Simulation summary

TiGe2TeF6 [Amm2] / HSE / calculated band gap E_g: 1.49 eV
SbAs [Fm-3m] / GGA-PBE / calculated band gap E_g: 0.00 eV [expt.: SbAs (R3m): band gap 0 eV (metallic, no gap)]
Na4ZrTe4 [Pnma] / HSE / calculated band gap E_g: 2.70 eV
α-GeSe [Pnma], sheet, 3 layers / LDA / calculated band gap E_g: 0.65 eV [expt.: GeSe (Pnma): band gap 1.26 eV (nanostructure, 4 layers, diffuse reflectance)]
CoNiP [P4/nmm] / r²SCAN / calculated band gap E_g: 0.00 eV
BeScSi3 [Cmmm] / GGA-PBE / calculated band gap E_g: 0.00 eV
Mg2CdP2 [P3m1] / HSE / calculated band gap E_g: 1.43 eV
Al2InPAs2 [I-4m2], (001) in-plane biaxial strain of +1.5% / GW (G₀W₀@PBE) / calculated band gap E_g: 1.93 eV
HgRaPo2 [I4/mcm] / r²SCAN+rVV10 / calculated band gap E_g: 0.42 eV
HfS3 [P21/m] / PBE0 / calculated band gap E_g: 2.87 eV [expt.: optical gap 2.8 eV (ZrSe3 type, optical absorption)]
BiTlS2 [R-3m] / HSE06@PBE / calculated band gap E_g: 0.60 eV [expt.: band gap 0.4 eV]
NaZn2ScO4 [P-3m1] / HSE / calculated band gap E_g: 3.73 eV
AlTlSi2S6 [P1] / HSE / calculated band gap E_g: 4.20 eV
GeSiC2 [P-4m2], uniaxial strain ∥ [001]: +1% / HSE06@PBE / calculated band gap E_g: 2.30 eV
La2PbI2 [P-3m1] / r²SCAN+rVV10 / calculated band gap E_g: 0.39 eV
CLYC (YLiCs2Cl6) / HSE / calculated band gap E_g: 6.33 eV [expt.: band gap 7.5 eV (estimate from optical spectroscopy)]